Computed values

[r2SCAN+rVV10] MgTi₃S₆ (P-3m1): reflectance trough wavelength = 520 nm, reflectivity at the dip wavelength = 27 %
[r²SCAN] SrAl₂O₄ (C2): computed Eg = 4.87 eV [experimental value: SrAl2O4 (P21): band gap = 6.5 eV]